Computed values

Cu2TlTe2 (space group I4/mmm) by r2SCAN+rVV10 -> E_f -0.18 eV/atom; vs lab value: formation enthalpy = -0.1955 eV/atom (298 K, EMF of concentration cells)
CsInSe2 (space group C2/c) by r2SCANh -> E_f -1.15 eV/atom
KPd3In2 (space group P6/mmm) by DFT-r2SCAN -> E_f -0.46 eV/atom
TiYB4 (space group Cmmm) by DFT-r2SCAN -> E_f -0.75 eV/atom
MnCuTeO6 (space group P1) by r2SCAN+U -> E_f -1.26 eV/atom
Sc3Hf2Se6 (space group C2/m) by r2SCAN+rVV10 -> E_f -1.67 eV/atom
MnK2P2O7 (space group P-421m) by r2SCAN+U -> E_f -2.52 eV/atom
AlB2-type scandium diboride by DFT-PBE -> E_f -0.88 eV/atom; vs lab value: formation enthalpy = -307 kJ/mol (AlB2 type, solution calorimetry)
LaLiF4 (space group I41/a) by DFT-r2SCAN -> E_f -4.02 eV/atom
La3SrSbSe3 (space group Pm-3m) by r2SCAN+rVV10 -> E_f -2.09 eV/atom
ordered TlGe0.5Si0.5Te2 (space group I-42m) by r2SCAN+rVV10 -> E_f -0.18 eV/atom
Cs2AuVS4 (space group Fddd) by r2SCAN+rVV10 -> E_f -1.12 eV/atom
thallium tetrachloroaurate (TlAuCl4) (space group C2/c) by r2SCAN+rVV10 -> E_f -0.79 eV/atom
ordered Al0.5In0.5B3N4 (space group Cm) by DFT-r2SCAN (remark: doubtful: it includes the strain energy of another functional's geometry) -> E_f -0.84 eV/atom
Bi3AlLu2 (space group P63/mcm) by DFT-r2SCAN -> E_f -0.45 eV/atom
DyFeCo4 (space group P-6m2) by DFT-PBEsol -> E_f -0.10 eV/atom